{"compound": "YTaN2", "space_group": "Pnma", "method": "r2SCAN", "magnetization M [μB per atom]": 0.0}
{"compound": "Sr-gehlenite (Al₂O₇SiSr₂)", "space_group": "Cmm2", "method": "r2SCAN", "magnetization M [μB per atom]": 0.0}
{"compound": "La3Mg2Pd6", "space_group": "Im-3m", "method": "r2SCAN", "Js [T]": 0.057, "spin polarisation at the Fermi level [%]": 4}
{"compound": "calcium aluminum chromium oxide Ca₄Al₆CrO₁₆", "space_group": "I4̄", "method": "r2SCAN", "m*_DOS (electrons) [m_e]": 9.2, "conduction-band effective DOS at 300 K [per cm³]": 7e+20, "spacing of the two lowest CBs [eV]": 0.06, "hole effective mass [m_e]": 11, "valence band DOS mass [m_e]": 11, "valence band effective density of states Nv at 300 K [per cm³]": 8.9e+20}
{"compound": "W-Ru-Cu compound WRu₃Cu₂", "space_group": "P4/mmm", "method": "PET-OMAD-S (machine-learned potential)", "remark": "without LO-TO splitting", "highest Γ-point phonon frequency [cm⁻¹]": 252}
{"compound": "potassium zinc cobalt hydride KZnCoH₆", "space_group": "P312", "method": "r2SCAN", "K0 [GPa]": 41}
{"compound": "terbium tin sulfide Tb₂SnS₅", "space_group": "Pbam", "method": "r2SCAN", "energy separation ΔE to the next valence band [eV]": 0.13}
{"compound": "PdInF6", "space_group": "P-1", "method": "r2SCAN", "E above hull [meV atom⁻¹]": 50, "atomization energy per atom [eV atom⁻¹]": 3.56, "mass per unit volume [g cm⁻³]": 5.13}
{"compound": "Na₂Mn(SeO₄)₂·2H₂O", "space_group": "P2₁/c", "experiment": "volume = 11.38 Å³/atom (diffraction)", "method": "r2SCAN+U", "atomic volume [A^3/atom]": 11}
{"compound": "layered perovskite O₄RuSr₂", "space_group": "I4/mmm", "method": "r2SCAN", "K0 [GPa]": 147}
{"compound": "La3Zn4Sn2", "space_group": "C2/m", "method": "r2SCAN", "La 5d orbital occupancy per atom": 2.4, "centroid of the occupied La 5d PDOS (EF = 0) [eV]": -1.75, "La 4f orbital occupancy per atom": 0.1, "centroid of the occupied La 4f PDOS (EF = 0) [eV]": -1.26, "Zn 3d orbital occupancy per atom": 9.9, "centroid of the occupied Zn 3d PDOS (EF = 0) [eV]": -7.19}
{"compound": "Ni-In compound Ni₃In₂", "space_group": "P3̄m1", "system": "on the lattice of Ag3In2", "method": "MS0", "magnetization M [μB per atom]": 0.3}